Simulation summary

Formula	Space group	expt.	Method	Result
L12-ordered CrPt3	-	ordered moment 2.88 μB (for Cr, polarized neutron diffraction), ordered moment 0.27 μB (Cu3Au type, for Pt, ordered state)	AM05	spin moment of Cr 2.59 μB; spin moment of Pt 0.02 μB
Cr5Ge3	I4/mcm	-	vdW-DF3-opt2	spin moment of Cr 0.51 μB